Simulation summary

Formula; Space group; System; Method; Result; experiment
ordered Si0.5Ge0.5; Amm2; +4.5% shear strain between [100] and [001]; PBEsol; lowest optical-branch frequency at the BZ center (negative for an imaginary mode) 64.66 cm-1; -
LaY3Se4; P63/mmc; -; r²SCAN+rVV10; "unscreened Drude plasma energy 3.53 eV; minimum unscreened ħω_p over polarizations 3.07 eV; lowest plasmon energy 2.54 eV; photon-energy span of the clear window above the plasmon 0.00 eV; Q_LSP (−ε′/ε″) at 633 nm 1.7; solar absorptance αs (opaque) 37 %"; -
RhSi2; C2/m; Co substituting for Rh (site 2 of 2), 1 in 12; HSE06; density of states N(E) averaged over approximately EF ± 0.4 eV 0.195 states/eV per atom; -
BaLaAgO3; P21/m; -; r²SCAN; "electron polaron coupling constant α 3.09; electron-polaron binding energy Eb 150 meV; polaron effective mass m*p (electron) 2.0 m_e; mean longitudinal optical phonon energy 46 meV"; -
Ir2CuGa; Fm-3m; on the lattice of Ir2CuAl; PET-OMat-S (machine-learned potential); lowest optical-branch frequency at the BZ center (negative for an imaginary mode) 118.6 cm-1; -
CuVO3; P-1; -; r²SCAN+U; ΔEf -1.80 eV per atom; -
half-Heusler LiGaSi; -; at 300 K; r²SCAN; "cubic-to-harmonic force ratio in percent at classical thermal displacements 18; four-phonon scattering as a percentage of all scattering of heat-carrying phonons 15; percent of lattice heat conduction due to interband phonon tunneling 1"; -
Cs4NpO5; I4/m; -; r²SCAN+rVV10; abs(m_spin) on Np (SOC) 0.92 Bohr magnetons; -
CrTeI; F-43m; -; r²SCAN+rVV10; "shear modulus 17 GPa; elastic modulus 42 GPa"; -
hexagonal yttrium(III) phosphate; -; -; r²SCAN; bulk modulus B 115 GPa; YPO4 (zircon, I41/amd): bulk modulus = 149 GPa (300 K, synchrotron powder XRD)
Mg2Au5; C2/c; -; r²SCAN; "optical absorption per unit volume of a small spherical particle in water between 400 and 700 nm 23 μm²/μm³; optical absorption per unit volume of a small spherical particle in water between 700 and 1350 nm 2.0 μm²/μm³"; -
W5O12F6; P1; -; r²SCAN+rVV10; volume per atom 13.9 Å^3/atom; -